First-principles data

Compound	Space group	Case	Theory	Remark	Result	experiment
orthorhombic CaIn2Se4(100) surface	Pnma, #62	-	r²SCAN+rVV10	-	specific surface energy 0.53 J/m²	-
rhombohedral potassium tetraselenoantimonate	R3c, #161	-	r²SCAN+rVV10	-	m* of holes parallel to the (001) plane 1.8 m₀; c-axis hole effective mass 1.4 m₀	-
hexagonal bismuth selenochloride	P63mc, #186	-	r²SCAN+D3(BJ)	-	calculated energy band gap 1.61 eV	-
orthorhombic Mg5ZnN4	Pmmn, #59	start: r²SCAN	GW (G0W0@r²SCAN)	-	calculated energy band gap 2.45 eV	-
tetragonal copper iron sulfide	I-42d, #122	-	DFT-HSE06	-	ΔEf -0.58 eV atom⁻¹	formation enthalpy = -194.9 kJ/mol (chalcopyrite, 298.15 K)
Th4CmO10	I4/mmm	-	DFT-r2SCAN	-	closest curium–oxygen separation 2.38 angstrom; first-neighbor distance r(Th–O) 2.41 angstrom	-
Ba2Pt6SiP	R-3m	-	DFT-r2SCAN	-	principal EFG component Vzz at the P site -0.34 ×10²¹ V/m²; asymmetry parameter η of the P EFG tensor 0.00	-
cubic BaSrY4O8	F-43m, #216	-	SevenNet-l3i5 (machine-learned potential)	-	Hill-averaged shear modulus GH 35.19 GPa; E_Hill 94.94 GPa; highest Gamma-point phonon wavenumber of the calculated cell 544.3 cm⁻¹; mixing energy relative to BaY2O4 and SrY2O4 in the Fd-3m structure 3.808 meV/atom; polycrystalline Poisson's ratio ν (Hill average) 0.349; longitudinal sound speed in the polycrystalline material 5.647 km s⁻¹	-
monoclinic CeCoC2	Cc, #9	-	DFT-r2SCAN	-	elastic modulus c11 245 GPa; elastic modulus c12 83.5 GPa; elastic modulus c13 91.6 GPa; elastic modulus c22 241 GPa; elastic modulus c23 89.4 GPa; elastic modulus c33 370 GPa	-
tetragonal CoNiSn4	P4/mmm, #123	-	DFT (LDA)	-	ΔEf -0.09 eV atom⁻¹	-
cubic Cs2PbPdCl6	Fm-3m, #225	-	r²SCAN+rVV10	-	energy separation to the next valence band of the same spin 0.58 eV	-
Zr3Zn5	Cmcm	-	DFT-r2SCAN	-	real part of the dielectric constant at a wavelength of 633 nm -3.9; imaginary relative permittivity (2nk) at 633 nm 14	-
InSnTe	R-3m	at 600 K	r²SCAN+rVV10	-	cubic-to-harmonic force ratio in percent at classical thermal displacements 27; four-phonon percentage of the total scattering rate of heat-carrying phonons 25; coherence contribution to lattice thermal conductivity in percent 3	-
TeSeO6	R-3	+1.2% uniaxial strain along [0001]	DFT-PBEsol	doubtful	ε(0) 20.1	-
tetragonal NiPdZn2As2	P-4m2, #115	-	HSE12s	-	lowest ω_opt(Γ) (< 0 if imaginary) 71.66 cm⁻¹	-
orthorhombic AuIn2Te	Pmn21, #31	-	r²SCAN+rVV10	-	plasma frequency 3.48 eV; root-mean-square Fermi velocity 8.59 ×10⁵ m/s; product of electrical resistivity ρ and carrier mean free path λ 36.6 ×10⁻¹⁶ Ω m²; ωp,min 2.64 eV; ħω_p (max) 4.20 eV; resistivity–mean free path product along the best axis 26.7 ×10⁻¹⁶ Ω m²	-
Ca3AsP	P21/c	electrons	HSE06 + spin-orbit coupling	-	Seebeck coefficient S at T = 900 K and doping concentration 1e+18 cm⁻³ -633 uV/K; Seebeck coefficient S at T = 900 K and doping concentration 1e+19 cm⁻³ -437 uV/K; Seebeck coefficient S at T = 900 K and doping concentration 1e+20 cm⁻³ -258 uV/K; Seebeck coefficient S at T = 900 K and doping concentration 1e+21 cm⁻³ -122 uV/K	-
monoclinic RbNb(PO4)2	C2/m, #12	-	DFT-HSE06	-	ΔEf -2.52 eV atom⁻¹	-
InAl3P4	P-43m	-	DFT-HSE06	-	calculated energy band gap 2.40 eV	-
NaCl-type cesium fluoride	-	-	r²SCAN shifted to the HSE06 gap	-	RI (long-wavelength limit) 1.52; ε∞ 2.30; refractive index at 589 nm 1.53; Abbe no. 78; E_onset (direct absorption, α = 1/μm) 7.82 eV; calculated absorption onset relative to the band gap 0.56 eV	refractive index = 1.477 (cubic, single crystal, at 589 nm, 298 K), electronic permittivity = 2.16 (293 K)
Na2AgOsCl8	P2/m	-	r²SCAN+rVV10	-	calculated smallest direct gap 0.18 eV; calculated band gap in the presence of spin-orbit coupling 0.06 eV	-
β-rhenium tetrachloride	-	-	DFT-HSE06	-	calculated smallest direct gap 2.40 eV	-
hexagonal SrMgSi	P63/mmc, #194	-	DFT-r2SCAN	-	convex hull distance ΔE_hull 74 meV/atom; energy of cohesion 3.13 eV atom⁻¹; ρ 2.89 g cm⁻³	-
Sr2CaNi7B2	R-3m	-	DFT-r2SCAN	-	Bader volume averaged over Sr sites 17.0 Å³; Bader volume averaged over Ca sites 11.8 Å³; Bader volume averaged over Ni sites 15.1 Å³; Bader volume averaged over B sites 8.2 Å³	-
Ti3Ag	Pm-3n	-2% biaxial strain in the (001) plane	PET-OMat-S (machine-learned potential)	-	lowest ω_opt(Γ) (< 0 if imaginary) 113.4 cm⁻¹	-
silicon yttrium oxynitride glass (Si0.61Y0.39O0.604N0.801)	-	-	r²SCAN+rVV10	a learned potential made the glass; this method failed its lab check; its conductivities tend to be low	Allen–Feldman thermal conductivity κAF at T = 100 K 0.395 W/(m·K); Allen–Feldman thermal conductivity κAF at T = 150 K 0.563 W/(m·K); Allen–Feldman thermal conductivity κAF at T = 200 K 0.685 W/(m·K); Allen–Feldman thermal conductivity κAF at T = 250 K 0.775 W/(m·K); Allen–Feldman thermal conductivity κAF at T = 400 K 0.932 W/(m·K); Allen–Feldman thermal conductivity κAF at T = 500 K 0.986 W/(m·K)	-
triclinic C14H19CrNO2S2	P-1, #2	-	r²SCAN+rVV10	-	principal EFG component Vzz at the N site -7.65 ×10²¹ V/m²; asymmetry parameter η of the N EFG tensor 0.07; magnitude of the N quadrupole coupling constant 3.78 MHz; position of the highest-frequency peak in the nitrogen NQR spectrum 2.90 MHz; principal EFG component Vzz at the Cr site 4.24 ×10²¹ V/m²; asymmetry parameter η of the Cr EFG tensor 0.48	-
triclinic CuTaPS5	P-1, #2	-	r²SCAN+rVV10	-	layer exfoliation energy 15.6 meV Å⁻²; E_exf 50 meV/atom; monolayer E_vac − E_VBM 5.36 eV; single-layer electron affinity 4.59 eV	-
orthorhombic NaInSn3Ge2	P21212, #18	temperature: 300	DFT-PBEsol	-	lattice thermal conductivity along the most conductive direction at room temperature from the Boltzmann transport equation with PBEsol 1.50 W/(m·K); PBEsol-BTE mean phonon thermal conductivity at room temperature neglecting phonon-isotope scattering 1.22 W/(m·K); 4ph share of the total scattering rate of heat-carrying phonons in a PBEsol phonon BTE calculation at room temperature 14.1 %; mean free path at which the normalised cumulative κph reaches 0.5 at room temperature in PBEsol BTE calculations 67.2 nm; a-axis lattice thermal conductivity at room temperature (BTE, PBEsol) 1.17 W/(m·K); PBEsol phonon thermal conductivity in the b direction at room temperature from Boltzmann transport theory 1.50 W/(m·K)	-
tetragonal lithium aluminum selenide	P-4m2, #115	-	DFT-PBEsol	-	volume per atom 22.6 Å³/atom	-
SrYAgSe3	P21/m	-	r²SCAN+rVV10	-	average phonon frequency of the Ag atoms 92 cm⁻¹; average phonon frequency of the Sr atoms 104 cm⁻¹; average phonon frequency of the Y atoms 142 cm⁻¹; average phonon frequency of the Se atoms 135 cm⁻¹	-
SnSb2Te4(0001) [R-3m]/La2GeI2(0001) [R-3m] junction	-	-	r²SCAN+rVV10	-	work of separation W_sep 0.24 J/m²; shortest distance across the interface 4.14 angstrom; potential step due to the interface dipole 0.15 eV	-